Calculated properties

1. Al2S3 [C2/m]: DFT-r2SCAN ΔE(VB1–VB2) 0.32 eV
2. Ga5Pt3Zr2 [Cmc21]: DFT-r2SCAN per-atom electron population of the occupied Zr(4d) states 3.0, zirconium 4d band centre (filled states only, Fermi level at zero) -2.46 eV, per-atom electron population of the occupied Pt(5d) states 8.9, platinum 5d band centre (filled states only, Fermi level at zero) -4.11 eV, per-atom electron population of the occupied Ga(4s) states 1.1, gallium 4s band centre (filled states only, Fermi level at zero) -7.05 eV
3. C6H8O4 [P1]: HSE06+D3 calculated band-gap energy 4.75 eV
4. MoO3 on HfSe3: r²SCAN+rVV10 (remark: unreliable, as it has next to no gap) E_bind 12.53 meV/Å², interface dipole energy 1.375 eV
5. Cu3YS3 [P-31m]: DFT-r2SCAN frequency of the strongest IR mode 224 cm-1, intensity of the strongest IR band 828 km/mol, summed IR intensity ΣI_IR 2151 km/mol, highest infrared-active longitudinal optical mode frequency 315 cm-1
6. VSc3C4 [Immm], double counting: fixed, bands: pbesol, kelvin: 600: PBEsol+DMFT at 600 K with a fixed double counting proportion of states on the magnetic ions at the poorer edge of the DMFT band gap, defined as 0 if the gap is absent or set by a broad band 0.00 %
7. MnVLaB6 [Imm2], double counting: fixed, bands: r2scan, kelvin: 600: r²SCAN+DMFT at 600 K with a fixed double counting proportion of states on the magnetic ions at the poorer edge of the DMFT band gap, defined as 0 if the gap is absent or set by a broad band 0.00 %
8. Al3B3As4Sb2 [P3m1], biaxially strained by -0.75% in the (0001) plane: r²SCAN+SOC elastic strain energy 1.289 meV atom⁻¹, mean in-plane stress (negative in compression) -1.399 GPa
9. MnCoSb [Fm-3m]: DFT-r2SCAN DOS(E_F) (with SOC) 0.33 per eV per atom
10. antifluorite Na2S [Fm-3m], copper at an interstitial site, at the chemical potential limit most favorable to the defect: r²SCAN with HSE06 band edges defect formation enthalpy with the Fermi energy at midgap 1.53 eV
11. HfTiC [Fmmm], on the lattice of HfMoC: DFT-PBEsol average DOS within approximately ±0.2 eV of the Fermi level 0.598 states/eV per atom, direction-averaged Drude plasma frequency 4.154 eV, orientation-averaged ρλ product 11.29 10⁻¹⁶ Ω m²
12. Hf4Rb3CsGe3O16 [P1], (100) surface plane: DFT-r2SCAN (remark: perhaps lowered by a distortion) γ_surf 0.75 J/m2
13. Sr3CaN2Cl2 [Cm]: DFT-r2SCAN largest squared coupling factor of the longitudinal thickness mode 0.2 %, maximum longitudinal piezoelectric strain coefficient 1.9 pC/N, maximum longitudinal piezoelectric stress coefficient 0.14 C/m², largest transverse piezoelectric stress coefficient e31,f of a film clamped in plane 0.13 C/m², maximum longitudinal piezoelectric voltage coefficient 14.8 mV m/N, maximum energy harvesting figure of merit e31,f²/ε 0.1 GPa
14. SnPd6Te2 [P31m], bromine dopant on a tellurium site, 1 out of 12: MACE-MPA-0 (machine-learned potential) energy of substitution 1.03 eV
15. monoclinic HfO2 [P21/c], complex of a sulfur dopant on an oxygen site and a lanthanum dopant on a hafnium site: DFT-r2SCAN (remark: the host may rearrange around La_Hf–S_O(+3); a level of La_Hf–S_O may be missing) E_b ((La_Hf–S_O)••• from La_Hf′ + S_O••••, positive means attraction) 1.49 eV
16. Y8CSe3S4 [R-3m], neutral carbon antisite on the sulfur site (site 2 of 2), 32-atom host supercell: DFT (LDA) average DOS within approximately ±0.4 eV of the Fermi level 0.324 states/eV per atom
17. SnAu2K2S4 [P-1]: DFT-r2SCAN crystal cohesive energy 3.41 eV atom⁻¹
18. Ti8C5 [R-3m], (01-12) surface: DFT-r2SCAN (remark: on the Ti2C side of (01−12), with the saddle 0.46 eV below the gas) r2SCAN E_act for surface dissociation of NH3 (gas-phase initial state) 0.00 eV
19. Co4RuNi [P-6m2]: DFT-PBEsol calculated band-gap energy 0.00 eV
20. VMg2N3 [C2/c], (111) surface plane, N termination above Mg2VN2, from the bulk band edges: DFT-r2SCAN E_vac − E_VBM 3.88 eV
21. Lu2SrO4 [Fd-3m]: DFT-r2SCAN slope of E_g versus pressure 23.5 meV/GPa, calculated bandgap volume deformation potential α_V -2.94 eV, calculated dE_g^dir/d ln V -2.84 eV, incompressibility K 125 GPa
22. CuRb2AsSe4 [I-4]: DFT-HSE06 formation enthalpy -0.69 eV atom⁻¹
23. amorphous Al28.57Mg14.29O57.14 (at.%), hafnium dopant on an aluminum site: DFT-HSE06 (remark: this method missed its lab check; a learned potential made the glass) std. dev. over sites, vertical level vs. VBM, 0 → +1 0.49 eV, std. dev. over sites, vertical level vs. VBM, -1 → 0 0.31 eV
24. α-KB3H8, hole carriers: r²SCAN + spin-orbit coupling thermopower at 600 K for a doping level of 1e+18 cm⁻³ 764 uV/K, thermopower at 600 K for a doping level of 1e+19 cm⁻³ 565 uV/K, thermopower at 600 K for a doping level of 1e+20 cm⁻³ 370 uV/K, thermopower at 600 K for a doping level of 1e+21 cm⁻³ 191 uV/K
25. HfLi2F6 [P-31m], oxygen dopant on a fluorine site: r²SCAN with HSE06 band edges number of unpaired electrons per defect of charge +2 1, number of unpaired electrons per defect of charge +1 2, number of unpaired electrons per defect of charge 0 1, number of unpaired electrons per defect of charge -1 0.00
26. half-Heusler FeTaSb [F-43m], +2.4% (111) biaxial strain, out-of-plane dimension fixed: DFT-r2SCAN mean nearest-neighbour distance 2.562 Å, minimum first-shell distance around Fe 2.552 Å, longest Fe–neighbour distance in the first coordination sphere 2.620 Å
27. Rh2Ni3 [I4/mmm]: revTPSS total magnetic moment per atom 0.72 μB/atom
28. SnV6Ge [Amm2]: DFT-r2SCAN magnitude of the spin contribution to the vanadium magnetic moment in the presence of SOC 0.82 μB, spin contribution to the total magnetic moment with SOC 2.03 μB per formula unit
29. AuY2Ca [Cmcm]: DFT-r2SCAN volume 30.1 Å³/atom
30. V2Ba3O8 [R-3m], r²SCAN-relaxed geometry: r²SCAN with its own U and V calculated band-gap energy 5.64 eV [experiment: band gap = 3.8 eV (powder, diffuse reflectance)]
31. Zn2HgK3F9 [P-3m1]: DFT-r2SCAN per-atom electron population of the occupied K(3p) states 6.0, band center ε_3p − E_VBM of occupied K states -11.40 eV, per-atom electron population of the occupied Hg(5d) states 9.9, band center ε_5d − E_VBM of occupied Hg states -4.31 eV, per-atom electron population of the occupied Zn(3d) states 9.9, band center ε_3d − E_VBM of occupied Zn states -3.47 eV
32. Ni9Ba2B6 [R-3c]: DFT-r2SCAN bulk modulus B_0 153 GPa